crystal  symmetry  system  theory  remark  result  experiment
a-Si0.7Zr0.3O2/GaN gate stack  -  -  r²SCAN with hybrid band edges  a learned potential made the glass; this method failed a lab check: barrier for electrons  conduction-band offset ΔEc (Si0.7Zr0.3O2 minus GaN) 3.168 eV  -
β-antimony trioxide  -  valence-band holes  r²SCAN + SOC  -  maximum PF/τ at 300 K with a Seebeck coefficient of at least 100 μV/K in magnitude 4.0 ×10¹⁰ W/(m K² s)  -
MgCd3S4  I-42m  light: 450, lifetime: 1, gap: G0W0, bands: semilocal  AMSET (on r²SCAN's bands)  -  electron mobility (μe) of the cell's absorber 175.5 cm²/Vs; hole mobility (μh) of the cell's absorber 11.3 cm²/Vs  -
Pt4AlSi3  Pm, monoclinic  -  DFT (r2SCAN)  -  average interband ε₂ between 800 and 2500 nm 8.9  -
La4O4Se3  Amm2  -  r²SCAN + SOC  -  undoped thermopower S at 900 K with relaxation time inversely proportional to the DOS -819 μV/K  -
AgInSiS4  I-4, tetragonal  -  DFT (r2SCAN)  -  S c-axis RMS displacement at 298 K 0.136 angstrom; rms thermal displacement of S atoms normal to the c axis at 298 K 0.120 angstrom  -
titanium disilicide (TiSi2)  P6422, hexagonal  -  WC  doubtful: it includes the strain energy of another functional's geometry  E_f -0.62 eV atom⁻¹  TiSi2 (Fddd): formation enthalpy -42.9 kcal/mol, or -0.62 eV/atom (298 K)
Ca2YSe3  P-3m1, trigonal  -  r²SCAN+rVV10  -  shear modulus 42.1 GPa; modulus of elasticity 103 GPa; Poisson's ratio (μ) 0.23; crystal density 4.53 g/cm^3; bulk modulus 63.8 GPa; universal anisotropic index 0.86  -
Li2CdGeS4  Pmn21, orthorhombic  -  hybrid DFT (HSE06)  -  V/N 21.3 Å³ per atom  volume 21.10 Å³/atom (296 K, diffraction)
orthorhombic Ga (100)/cubic Xe (111) interface  -  -  r²SCAN+rVV10  this method failed a lab check: work of separation  work of separation (WoS) 0.20 J/m^2  -
Ga8P4As3Sb  P3m1  -  hybrid DFT (HSE06)  -  E_f -0.42 eV atom⁻¹  -
TaIrSi  F-43m, cubic  -  PET-MAD-S 1.6 (machine-learned potential)  -  longitudinal sound speed in the polycrystalline material 5.081 km/s; polycrystalline shear wave velocity 2.670 km/s; θD from the mean sound velocity 343.0 K  -
La6WO12  R-3, rhombohedral  missing W atom (V_W)  r²SCAN with HSE06 band edges  -  double acceptor level (-2/-1) above Ev 1.71 eV; double acceptor level (-2/-1) below Ec 2.86 eV; triple acceptor level (-3/-2) above Ev 1.89 eV; triple acceptor level (-3/-2) below Ec 2.68 eV  -
Cs2NaGdP2  Ibam  -  r²SCAN+rVV10  -  magnetic transition temperature (MFA) 10 K; TCW 10 K; magnon bandwidth 1.5 meV  -
Sr2MgRhO6  R-3, rhombohedral  -  PBEsol+DMFT  -  maximum long-time d-shell magnetic moment in the paramagnetic phase 1.424 μB; highest instantaneous on-site magnetic moment of the d electrons 2.006 μB  -
Mn3GeCl8  R-3m, rhombohedral  -  hybrid DFT (HSE06)  -  theoretical electronic band gap of a single layer 4.34 eV  -
Rb4La3CeS8  R-3m, rhombohedral  -  r²SCAN+rVV10  -  E_f -2.17 eV atom⁻¹  -
BaGa2B2O7  Cmcm, orthorhombic  free carriers (electrons)  HSE06 + SOC  -  S at carrier concentration 1e+18 cm⁻³ and T = 600 K -477 μV/K; S at carrier concentration 1e+19 cm⁻³ and T = 600 K -282 μV/K; S at carrier concentration 1e+20 cm⁻³ and T = 600 K -112 μV/K  -
ZrAuSb2  Amm2, orthorhombic  -  DFT (r2SCAN)  elastically unstable  elastic stiffness constant C11 135 GPa; elastic stiffness constant C12 82.7 GPa; elastic stiffness constant C13 93.7 GPa; elastic stiffness constant C22 133 GPa; elastic stiffness constant C23 60.2 GPa; elastic stiffness constant C33 145 GPa  -
CsCl-type nickel beryllide  -  -  DFT (r2SCAN)  -  free-carrier plasma energy without interband screening 6.53 eV; localised surface plasmon Q factor (−ε1/ε2) for 633 nm light 0.28; absorptance averaged over the solar spectrum in the opaque limit 35 %; light transmittance τv of a 10 nm layer 27 %; average interband ε₂ between 800 and 2500 nm 22  -
Ba2Au5Zn5  Pmmm, orthorhombic  -  DFT (r2SCAN)  -  L* (CIELAB colour) 88; CIE a* -1; CIELAB b* 7; CIELAB chroma C* 7  -
LiFe(AsO4)(CO3)  P1, triclinic  -  hybrid DFT (HSE06)  -  largest unsigned sphere-projected magnetic moment among iron sites 3.88 μB; largest unsigned sphere-projected magnetic moment among oxygen sites 0.18 μB  -
NaLi2Ba3SbBi2  Ima2, orthorhombic  -  SevenNet-l3i5 (machine-learned potential)  -  polycrystalline shear wave velocity 1.349 km/s; θD from the mean sound velocity 138.1 K  -
Rb2SiH6  Fm-3m, cubic  -3% biaxial strain in the (111) plane, other dimensions held  mTASK  -  hole effective mass (harmonic mean over directions) 2.424 m_e  -